Calculated properties

When the indium aluminum chloride InAlCl₄ [P2₁/c, #14] is calculated with r2SCAN+rVV10, the calculated density is 2.78 g/cm3, the energy relative to competing phases is -36 meV per atom and the atomization energy per atom is 3.55 eV per atom.
We ran GGA-PBEsol on GaAl4 [Cmcm] and found that its net spin moment is 0.00 Bohr magnetons per atom.
We ran GGA-PBEsol on In₂AsN [P-4m2, #115] and found that its polycrystalline shear modulus in the Voigt-Reuss-Hill approximation is 26.15 GPa, its Hill-averaged Young's modulus is 70.99 GPa, its highest Γ-point phonon frequency of the simulation cell is 430.4 cm⁻¹, its enthalpy of mixing ΔH_mix from the F-43m end members InAs and InN is 198.0 meV per atom, its Poisson's ratio (Voigt–Reuss–Hill average) is 0.357 and its isotropic aggregate VP is 4.339 km/s.
We ran PBEsol+DMFT at 600 K with a fixed double counting, paramagnetic on the manganese rhodium arsenide MnRhAs [Pnma, #62] (double counting: fixed, kelvin: 600) and found that its DMFT-calculated electronic gap of the paramagnet is 0.0 eV, its maximum single-axis long-lived local moment of the paramagnetic phase from DMFT is 3.6 Bohr magnetons and its largest single-axis instantaneous local moment from dynamical mean-field theory is 3.73 Bohr magnetons.
When CaBeC₂O₆ [C222₁, #20] is calculated with HSE, the calculated lowest direct bandgap is 7.31 eV and the calculated density is 2.05 g/cm3.
When the lithium zinc gallium oxide LiZn₂GaO₄ [Pc, #7] (compare: mixture) is calculated with RPBE, the V_RPBE is 12.14 Å3/atom and the formation energy computed using the RPBE functional is -1.599 eV per atom.
When YGdI₅Br [P1, #1] is calculated with r2SCAN+rVV10, the volume per atom is 44.5 Å3/atom.
We ran r²SCAN on delafossite RhCuO₂ [R-3m, #166] and found that its calculated density is 7.04 g/cm3, its energy relative to competing phases is -39 meV per atom and its atomization energy per atom is 4.56 eV per atom.
When perovskite TcCaO₃ is calculated with GGA-PBE, the calculated density is 5.25 g/cm3, the energy relative to competing phases is -22 meV per atom and the atomization energy per atom is 5.76 eV per atom.
When the potassium tin phosphide KSnP [P6₃mc, #186] is calculated with PET-OMAD-S+D3(BJ) (machine-learned potential) (remark: doubtful), the average lattice thermal conductivity at 300 K is 3.430 W/mK, the in-plane (⊥ c) lattice thermal conductivity at 300 K is 3.846 W/mK, the κL along the c axis at 300 K is 2.599 W/mK and the average κL at 300 K (isotopically pure) is 3.510 W/mK.
We ran GGA-PBEsol on TcSi [P213] and found that its bulk modulus B0 is 248 GPa.
In experiments on KZnSb (P63/mmc), the volume is 31.24 Å³/atom (diffraction). When the potassium zinc antimonide KZnSb [P6₃/mmc, #194] is calculated with r²SCAN, the volume per atom is 31.2 Å3/atom.
When Zn₂SSe [P3m1, #156] (+1.6% biaxial strain in the (0001) plane) is calculated with GGA-PBEsol, the lowest Γ-point phonon frequency excluding acoustic modes (imaginary reported as negative) is 59.43 cm⁻¹.
When TlIF4 [C2/m] is calculated with HSE, the calculated band gap is 3.96 eV.
We ran GGA-PBE on the zirconium tantalum carbide ZrTa₄C₅ [R-3m, #166] and found that its calculated density is 12.61 g/cm3, its energy relative to competing phases is 2 meV per atom, its atomization energy per atom is 8.47 eV per atom and its DOS at EF is 0.30 per eV per atom.
When Ca2H [R-3m] (no spin) is calculated with r²SCAN, the formation energy per atom is -0.14 eV per atom.